First-principles data

tetragonal Ba1 Cd1 F1 P1 in P4/nmm, No. 129 / DFT-r2SCAN / field gradient Vzz (Ba) 3.51 ×10²¹ V/m² / field gradient's asymmetry (Ba) 0.00 / quadrupole coupling size (Ba) 20.0 MHz / highest NQR line (Ba) 10.0 MHz / field gradient Vzz (Cd) -1.03 ×10²¹ V/m² / field gradient's asymmetry (Cd) 0.00
Y2FeIrGa4 in Amm2, (110) surface, 8.9 Å film / DFT-r2SCAN (remark: not the ground state) / work function 3.93 eV
tetragonal Cd1 Ge1 N4 Si1 Zn1 in I-4, No. 82 / a hybrid's calculation of manganese's light (HSE06 ΔSCF on r2SCAN+U's structure, scaled to measurement) / energy of Mn²⁺'s emission 1.88 eV
trigonal Cd2 Cl8 Cs3 Rb1 in P-3m1, No. 164 / r2SCAN+rVV10 / nearest neighbours (Cd–Cl) 2.39 Å / nearest neighbours (Rb–Cl) 3.04 Å / nearest neighbours (Cs–Cl) 3.26 Å
monoclinic Al1 As2 In3 N2 in Pm, No. 6, neutral antisite arsenic on the aluminum sublattice (4-fold site), relative to the pure elements, supercell of 32 atoms / DFT-r2SCAN / formation energy 2.43 eV
LiAsO3 in C2/c, (010) surface, ending in Li over half a plane of O and Li, from the bulk band edges / DFT-HSE06 / surface electron affinity 3.36 eV
BaOs4Sb12 in Im-3 / DFT-r2SCAN / reflectance (450 nm) 50 % / reflectance (550 nm) 50 % / reflectance (633 nm) 47 % / reflectance (650 nm) 46 %
orthorhombic Hg1 Se2 Zn1 in Pna21, No. 33 / r2SCAN + spin-orbit coupling / valence split off energy 0.31 eV / valence spin splitting 0.00 meV / conduction spin splitting 0.00 meV / conduction spin splitting coefficient α 0.25 eV Å
triclinic Cs3 Cu1 F6 in P-1, No. 2, P = 4 GPa / DFT-HSE06 / calculated band gap 3.94 eV
tetragonal Al1 In1 Zr2 in P4/mmm, No. 123, +0.5% (100) biaxial strain / DFT-HSE06 / lowest optical phonon at the zone centre (negative if imaginary) 98.68 cm⁻¹
monoclinic La2 O7 Zr2 in C2/m, No. 12, substitutional manganese impurity at the zirconium site, at the allowed chemical potentials that minimize its formation energy / r2SCAN with HSE06 band edges / formation energy with Fermi level at valence band top (charge -1) 4.36 eV / formation energy with Fermi level at valence band top (charge -2) 8.03 eV / formation energy with Fermi level at valence band top (charge -3) 14.29 eV
monoclinic Ru2 Y5 in C2/c, No. 15 / DFT-r2SCAN / plasma frequency 1.82 eV / rms Fermi velocity 2.06 ×10⁵ m/s / resistivity times mean free path 33.2 ×10⁻¹⁶ Ω m² / lowest plasma frequency 1.57 eV / highest plasma frequency 1.98 eV / resistivity times mean free path along best axis 29.3 ×10⁻¹⁶ Ω m²
cubic Cu6 Gd1 I1 O8 in Fm-3m, No. 225 / r2SCAN+U / shear modulus 55 GPa / Young's modulus 147 GPa
interface of PbZr0.75Sn0.25O3 with BiScO3 on a (001) PbZr0.75Sn0.25O3 substrate / a dielectric-dependent hybrid + spin-orbit coupling / hole barrier from the first layer into the second -0.014 eV / calculated first layer's gap 3.600 eV / calculated second layer's gap 3.427 eV
Na3RhTi2S6 in C2/m / DFT-r2SCAN / mean Bader basin volume (Na) 8.9 Å³ / mean Bader basin volume (Rh) 14.1 Å³ / mean Bader basin volume (Ti) 9.8 Å³ / mean Bader basin volume (S) 26.2 Å³
laurionite-type SrHOI (010), d_slab = 8.4 Å / HSE12+SOC / surface electron affinity 1.32 eV